{"compound": "Sr2Rh2Sn", "space_group": "Fdd2, orthorhombic", "method": "DFT (r2SCAN)", "calculated VBM–CBM gap [eV]": 0.00}
{"compound": "Ca3PI3", "space_group": "I4132", "method": "DD-r2SCANH with spin-orbit coupling", "calculated VBM–CBM gap [eV]": 3.57}
{"compound": "A15 Nb3Si", "system": "+2.4% [001] uniaxial strain, lateral dimensions fixed", "method": "MN15-L", "calculated VBM–CBM gap [eV]": 0.00, "expt.": "unstrained Nb3Si (Pm-3n): band gap = 0 eV (a metal, no gap)"}
{"compound": "krypton (Kr)", "space_group": "Fm-3m, cubic", "system": "at 8 GPa", "method": "RS-DDH+SOC", "calculated VBM–CBM gap [eV]": 10.82, "expt.": "Kr (solid, Fm-3m) at ambient pressure: band gap = 11.7 eV (from Wannier series limit, n=2 and 3 lines, optical exciton series)"}
{"compound": "CaLaPTe", "space_group": "R3m", "method": "hybrid DFT (HSE06)", "calculated VBM–CBM gap [eV]": 1.37}
{"compound": "Ag4O3", "space_group": "I41/amd", "system": "on the lattice of Cu4O3", "method": "hybrid DFT (HSE06)", "calculated VBM–CBM gap [eV]": 0.00}
{"compound": "Ag3Te6BrCl2", "space_group": "P1, triclinic", "system": "at 3 GPa", "method": "HSE03", "calculated VBM–CBM gap [eV]": 0.00}
{"compound": "C10H14Cl6N4Sn", "space_group": "P-1, triclinic", "method": "r2SCAN+rVV10", "calculated VBM–CBM gap [eV]": 2.70}
{"compound": "gallium niobate (GaNbO4)", "space_group": "C2/m, monoclinic", "system": "under biaxial strain of -0.75% in the (001) plane", "method": "hybrid DFT (HSE06)", "calculated VBM–CBM gap [eV]": 5.14}
{"compound": "AlIn2Sb3", "space_group": "Imm2", "system": "+1% uniaxial strain along [100]", "method": "DFT (r2SCAN)", "calculated VBM–CBM gap [eV]": 0.00}
{"compound": "BiInO3", "space_group": "Cmc21", "method": "hybrid DFT (HSE06)", "calculated VBM–CBM gap [eV]": 2.99}
{"compound": "ordered Sc0.25Ga0.5Al0.25N", "space_group": "Pm, monoclinic", "system": "+4.5% shear deformation between [100] and [010]", "method": "DFT (LDA)", "calculated VBM–CBM gap [eV]": 2.75}
{"compound": "Ba3Sr2CaS6", "space_group": "C2/m, monoclinic", "method": "hybrid DFT (HSE06)", "calculated VBM–CBM gap [eV]": 3.14}
{"compound": "EuUTe4", "space_group": "Imm2", "method": "hybrid DFT (HSE06)", "calculated VBM–CBM gap [eV]": 0.00}
{"compound": "HfCoAs", "space_group": "F-43m, cubic", "method": "hybrid DFT (HSE06)", "calculated VBM–CBM gap [eV]": 1.80}
{"compound": "La2ZnPtO6", "space_group": "C2/m, monoclinic", "method": "hybrid DFT (HSE06)", "calculated VBM–CBM gap [eV]": 3.36}
{"compound": "TiW2MoSi8", "space_group": "Pmmm, orthorhombic", "method": "DFT (r2SCAN)", "calculated VBM–CBM gap [eV]": 0.00}
{"compound": "CsCl-type cobalt monosilicide", "space_group": "Pm-3m, cubic", "system": "uniaxial strain ε = +0.8% along [001]", "method": "GW (G0W0 from PBEsol)", "calculated VBM–CBM gap [eV]": 0.00}
{"compound": "cadmium orthostannate (Cd2SnO4)", "space_group": "Pbam, orthorhombic", "method": "B3LYP", "calculated VBM–CBM gap [eV]": 2.23}
{"compound": "La2Re3B7", "space_group": "Pcca", "method": "DFT (r2SCAN)", "calculated VBM–CBM gap [eV]": 0.00}
{"compound": "Li2HgS2", "space_group": "I4/mmm, tetragonal", "method": "hybrid DFT (HSE06)", "calculated VBM–CBM gap [eV]": 1.82}
{"compound": "HfZr2Ru4Ge2Si2", "space_group": "Immm, orthorhombic", "system": "using the HfZr2Ni4Ge2Si2 cell parameters", "method": "hybrid DFT (HSE06)", "calculated VBM–CBM gap [eV]": 0.00}
{"compound": "Sn7STe6", "space_group": "C2/m, monoclinic", "method": "hybrid DFT (HSE06)", "calculated VBM–CBM gap [eV]": 0.17}
{"compound": "CoIrSb2", "space_group": "P-3m1", "method": "hybrid DFT (HSE06)", "calculated VBM–CBM gap [eV]": 0.00}
{"compound": "Rb2HgAuCl6", "space_group": "C2/m, monoclinic", "method": "hybrid DFT (HSE06)", "calculated VBM–CBM gap [eV]": 1.21}
{"compound": "Tl3Cr2HfSe6", "space_group": "C2/m, monoclinic", "method": "hybrid DFT (HSE06)", "calculated VBM–CBM gap [eV]": 0.00}
{"compound": "Hf6AlN", "space_group": "R-3, rhombohedral", "method": "DFT (r2SCAN)", "calculated VBM–CBM gap [eV]": 0.00}
{"compound": "BaScO6I", "space_group": "P312", "method": "hybrid DFT (HSE06)", "calculated VBM–CBM gap [eV]": 4.18}
{"compound": "LiCa2PSe", "space_group": "P4/mmm, tetragonal", "system": "under biaxial strain of -1.5% in the (001) plane", "method": "DD-r2SCANH", "calculated VBM–CBM gap [eV]": 2.61}
{"compound": "barium disulfide (BaS2)", "space_group": "C2/c, monoclinic", "method": "GW (G0W0 from r2SCAN)", "calculated VBM–CBM gap [eV]": 3.52, "expt.": "BaS2 (C2/c): band gap = 2.72 eV (nanostructure, diffuse reflectance)"}
{"compound": "seligmannite PbCuAsS3", "method": "B3LYP", "calculated VBM–CBM gap [eV]": 2.11, "expt.": "band gap = 1.31 eV (orthorhombic)"}
{"compound": "ordered Zn0.5Cd0.5S0.25Se0.25Te0.5", "space_group": "Amm2, orthorhombic", "method": "hybrid DFT (HSE06)", "calculated VBM–CBM gap [eV]": 1.47}